Computed values

r2SCAN+rVV10 gives Na3NdAc2Te6 (C2/m) a volume of 35.2 Å³/atom.
DFT (PBEsol) predicts that Hg5S3SeTe (Imm2, orthorhombic) has a volume of 27.7 Å³/atom.
DFT (r2SCAN) gives RhGe13Si17P (P1, triclinic) a volume of 20.9 Å³/atom.
HSE06+D3(BJ) gives C10H10Cl6IN2P (C2/m, monoclinic) a volume of 14.7 Å³/atom.
r2SCAN+rVV10 predicts that C18H12F3NO3 (P-1) has a volume of 9.8 Å³/atom.
revTPSS gives Zr4Ru7As6 (Im-3m, cubic) a volume of 15.6 Å³/atom.
hybrid DFT (HSE06) predicts that ScCuAlIn (Pmmm) has a volume of 18.1 Å³/atom.
PET-OMat-S (machine-learned potential) gives RbCsMgCl4 (I4mm, tetragonal) a volume of 31.4 Å³/atom.
DFT (PBEsol) gives Hf6MnAs2 (P-62m) a volume of 18.3 Å³/atom.
DFT (r2SCAN) predicts that Mn2Ni4GaAl (P4/mmm, tetragonal) has a volume of 12.0 Å³/atom.
hybrid DFT (HSE06) gives InAl6P6As (R3m) a volume of 21.5 Å³/atom.
hybrid DFT (HSE06) predicts that ZrSnO3 (P21/c, monoclinic) has a volume of 16.0 Å³/atom.
DFT (r2SCAN) predicts that Bi7TiV8O32 (P1, triclinic) has a volume of 13.2 Å³/atom.
hybrid DFT (HSE06) gives TiNbO4 (I-4m2) (+1% uniaxial strain along [001]) a volume of 12.5 Å³/atom.
BEEF-vdW predicts that Ag2Zn2AlGaSe6 (P1) has a volume of 25.5 Å³/atom.
DFT (r2SCAN) predicts that KFeSe2 (C2/c, monoclinic) has a volume of 28.0 Å³/atom.
DFT (r2SCAN) predicts that ScSe2 (C2/m, monoclinic) has a volume of 23.2 Å³/atom.
DFT (r2SCAN) predicts that La2YZn2Ga2 (R-3m, rhombohedral) has a volume of 22.6 Å³/atom.
HSE12s gives SrIn (R-3m, rhombohedral) (CuPt-type starting geometry) a volume of 37.2 Å³/atom.
DFT (r2SCAN) predicts that CrGa (P213, cubic) (remark: not the ground state; doubtful) has a volume of 13.2 Å³/atom. Experimentally, CrGa (R-3m) has a volume of 13.78 Å³/atom (diffraction).
DFT (r2SCAN) predicts that SrScAgTe3 (Cmcm, orthorhombic) has a volume of 29.4 Å³/atom.
hybrid DFT (HSE06) gives Ga5N3PAs (Imm2, orthorhombic) a volume of 14.9 Å³/atom.
DFT (PBEsol) gives dhcp palladium (P63/mmc, hexagonal) a volume of 14.6 Å³/atom. Measurements on Pd (Fm-3m) find a volume of 14.75 Å³/atom (diffraction).
r2SCANh predicts that Sr2HfZrSe2S4 (P21/m, monoclinic) has a volume of 23.8 Å³/atom.
BLYP predicts that Rb2NaRhH6 (P-3m1, trigonal) has a volume of 19.4 Å³/atom.
rSCAN gives K5PS (P4/mmm, tetragonal) a volume of 31.9 Å³/atom.
r2SCAN+rVV10 gives Cs6O2BrCl (R3, rhombohedral) a volume of 35.9 Å³/atom.
DFT (PBEsol) predicts that Ir5Ni2Si2Ge2 (P3m1) has a volume of 13.8 Å³/atom.
DFT (r2SCAN) predicts that CdPt3O6 (Cmmm, orthorhombic) has a volume of 11.8 Å³/atom.
BEEF-vdW predicts that Ni3N (P6322) (+1.2% biaxial strain in the (10-10) plane) has a volume of 10.2 Å³/atom.
optPBE-vdW predicts that ZnInAsTe (R3m, rhombohedral) has a volume of 30.1 Å³/atom.
DFT (r2SCAN) gives BaGd2O4 (Fd-3m, cubic) a volume of 18.3 Å³/atom.